DFT results

Task: estimate the DFT (PBEsol) result for rhombohedral Al$_6$Ru (R$\bar{3}$).
Answer: phonon-limited resistivity at 300 K 19.6 μΩ cm

Q: What does DFT (PBEsol) give for rock-salt yttrium monosulfide (Fm$\bar{3}$m) (remark: doubtful)?
A: The phonon-limited resistivity at 300 K is 19.5 μΩ cm.

Task: estimate the DFT (PBEsol) result for 211 MAX phase vanadium aluminum carbide.
Answer: phonon-limited resistivity at 300 K 16.7 μΩ cm
Experiment gives it a resistivity of 25 μΩ cm (300 K).

Q: What does r2SCAN meta-GGA give for epsilon-ZrH2 (I4/mmm)?
A: The phonon-limited resistivity at 300 K is 14.7 μΩ cm.

Q: What does DFT (PBEsol) give for hexagonal titanium monophosphide (P6$_3$/mmc)?
A: The phonon-limited resistivity at 300 K is 28.4 μΩ cm.

Q: What does r2SCAN meta-GGA give for tetragonal GeMoSi (I4mm) (remark: doubtful)?
A: The phonon-limited resistivity at 300 K is 17.7 μΩ cm.

Task: estimate the DFT (PBEsol) result for L12 GeNi$_3$ (Pm$\bar{3}$m) (uniaxial strain ε = +1.6% along [111]) (remark: doubtful).
Answer: phonon-limited resistivity at 300 K 38.0 μΩ cm

Q: What does r2SCAN meta-GGA give for trigonal BeRh$_3$SiZn (P3m1)?
A: The phonon-limited resistivity at 300 K is 4.5 μΩ cm.

Task: estimate the DFT (PBEsol) result for 1T-Ta2CS2 (P-3m1).
Answer: phonon-limited resistivity at 300 K 45.1 μΩ cm

Task: estimate the r2SCAN meta-GGA result for W (Im-3m).
Answer: phonon-limited resistivity at 300 K 5.1 μΩ cm
Experimentally, it has a resistivity of 5.5 μΩ cm (body-centered cubic).

Task: estimate the DFT (PBEsol) result for rhombohedral C$_3$SeZr$_4$ (R$\bar{3}$m).
Answer: phonon-limited resistivity at 300 K 25.3 μΩ cm

Q: What does r2SCAN meta-GGA give for hexagonal IrLi (P6$_3$/mmc)?
A: The phonon-limited resistivity at 300 K is 10.7 μΩ cm.

Q: What does DFT (PBEsol) give for hcp zinc (P6$_3$/mmc) (uniaxial strain ε = +2.4% along [11$\bar{2}$0])?
A: The phonon-limited resistivity at 300 K is 6.2 μΩ cm.
Experiment gives unstrained Zn (P63/mmc) a resistivity of 5.92 μΩ cm (298 K, conductivity).

Q: What does DFT (PBEsol) give for cubic In$_2$Pt (Fm$\bar{3}$m)?
A: The phonon-limited resistivity at 300 K is 5.6 μΩ cm.

Q: What does r2SCAN meta-GGA give for tetragonal Al$_4$Ba (I4/mmm)?
A: The phonon-limited resistivity at 300 K is 23.2 μΩ cm.

Q: What does DFT (PBEsol) give for tetragonal Cu$_2$Si$_2$Sr (I4/mmm)?
A: The phonon-limited resistivity at 300 K is 9.7 μΩ cm.

Q: What does r2SCAN meta-GGA give for WC-type molybdenum phosphide?
A: The phonon-limited resistivity at 300 K is 11.1 μΩ cm.

Task: estimate the DFT (PBEsol) result for phi-AgIn$_2$.
Answer: phonon-limited resistivity at 300 K 10.0 μΩ cm

Q: What does r2SCAN meta-GGA give for rock-salt scandium arsenide?
A: The phonon-limited resistivity at 300 K is 17.4 μΩ cm.
When it is measured, the resistivity is 219 μΩ cm (powder, 300 K, four-lead).

Q: What does DFT (PBEsol) give for β1-trinickel silicide (remark: doubtful)?
A: The phonon-limited resistivity at 300 K is 36.2 μΩ cm.
Experimentally, it has a resistivity of 93 μΩ cm (293 K).

Task: estimate the DFT (PBEsol) result for rock-salt titanium monocarbide (Fm$\bar{3}$m) (under biaxial strain of +1.6% in the (001) plane).
Answer: phonon-limited resistivity at 300 K 14.0 μΩ cm
When unstrained TiC (face-centred cubic, Fm-3m) is measured, the resistivity is 68 μΩ cm (298 K).

Task: estimate the r2SCAN meta-GGA result for ZrTiN2 (R-3m).
Answer: phonon-limited resistivity at 300 K 19.8 μΩ cm

Task: estimate the DFT (PBEsol) result for tetragonal MgN$_3$OTi$_3$ (P4/mmm).
Answer: phonon-limited resistivity at 300 K 22.7 μΩ cm

Q: What does r2SCAN meta-GGA give for cubic titanium monosilicide (Fm$\bar{3}$m) (remark: doubtful)?
A: The phonon-limited resistivity at 300 K is 46.8 μΩ cm.
Experimentally, TiSi (Pnma) has a resistivity of 63 μΩ cm (298 K).